Ca₂Pt₄Si₃As (space group P-4m2) by r2SCAN → main component V_zz of the EFG tensor at Ca 1.03 ×10²¹ V/m², EFG asymmetry parameter η at the Ca site 0.80, magnitude of the Ca quadrupole coupling constant 1.01 MHz, position of the highest-frequency peak in the calcium NQR spectrum 0.202 MHz, main component V_zz of the EFG tensor at As -9.54 ×10²¹ V/m², EFG asymmetry parameter η at the As site 0.00
Al₇P₆Sb (space group Cm), uniaxial strain ∥ [010]: +1.5%, transverse dimensions constant by DSH → computed minimum direct energy gap 1.485 eV
HfWSi (space group Pnma) by PET-OMat-S (machine-learned potential) → lowest q = 0 optical phonon frequency ν_opt (minus sign if imaginary) 98.82 1/cm
amorphous Si₃₈.₃Sr₂.₄O₁₉.₅N₃₉.₇ by r2SCAN+rVV10 (remark: a learned potential made the glass) → Born effective charge averaged over N atoms -2.29 e, Born effective charge averaged over O atoms -1.92 e, Born effective charge averaged over Si atoms 3.20 e, Born effective charge averaged over Sr atoms 2.53 e
RhIn₄ (space group P4/mmm) by r2SCAN → spectral reflectance R(λ) at 450 nm 62 %, spectral reflectance R(λ) at 550 nm 56 %, spectral reflectance R(λ) at 633 nm 62 %, spectral reflectance R(λ) at 650 nm 63 %
Ba₃Au₂Zn₂As₄ (space group P-3m1) by r2SCAN → volume 26.3 Å³/atom
CdBe₄Te₅ (space group I-4m2) by HSE06 → electronic contribution to the dielectric constant 6.94, refraction index 2.63, refractive index anisotropy (Δn) 0.037, normal-incidence reflectivity from ε_∞ 0.202, clamped-ion polarisability 39.0 Å³ per formula unit
Ca2NiPd3Sn4 (space group P-4m2) by r2SCAN → ε_1 at 633 nm -9.3, imaginary relative permittivity (2nk) at 633 nm 10
BaSc₂Si₃O₁₀ (space group P2₁/m), point defect Ba(Sc) by HSE06 (remark: further charges may be stable) → ε(0/-1) − E_v 0.93 eV, E_c − ε(0/-1) 5.91 eV
FePd₂Al₃ (space group P-3m1) by r2SCAN → energy lowering from the most stable collinear to a non-collinear spin structure 11.2 meV per magnetic atom, noncollinear stabilization energy with the crystal structure held fixed 11.3 meV per magnetic atom, energy lowering from the most stable planar or collinear to a non-coplanar spin structure 0.0 meV per magnetic atom, energy gain of the lowest magnetic state found (collinear or noncollinear) over the trial's own order 18.3 meV per magnetic atom, spin-spin angle θ_ij of the nearest noncollinear pair 120 degrees, net moment per magnetic atom from an unconstrained noncollinear calculation 0.00 μ_B
Cd₄Hg₂S₄TeSe (space group P1), +4.5% biaxial strain in (001), no Poisson relaxation by r2SCAN → computed minimum direct energy gap 0.433 eV
UCoGa (space group P-62m), +2.4% biaxial strain in (0001), no Poisson relaxation by LDA → net magnetic moment μ 0.31 μ_B/atom [observed: unstrained UCoGa (P-62m): saturation moment per atom 0.1867 μB (1.8 K, spontaneous magnetisation along c)]
C₈H₈N₆O₃ (space group P-1) by r2SCAN+rVV10 → 2p orbital population per N atom (occupied states) 3.1, DOS-weighted average of E − E_VBM over occupied N 2p states -5.34 eV
Mg₆Se₂TeS₃ (space group P1) by PBEsol+D3(BJ) (remark: doubtful: it includes the strain energy of another functional's geometry) → formation energy from the elements -1.26 eV per atom
amorphous Ti₂₈.₂La₆.₂O₆₅.₆ by r2SCAN+rVV10 (remark: a learned potential made the glass) → dens. 4.545 g/cm^3, Young's modulus 121.428 GPa, mean coordination of the cations 6.211, average bond length 2.096 Å, energy of formation ΔE_f -3.425 eV per atom
La3Cu2Au3 (space group Cmcm) by r2SCAN → mean Bader charge on lanthanum atoms 1.51 e, mean Bader charge on copper atoms -0.36 e, mean Bader charge on gold atoms -1.27 e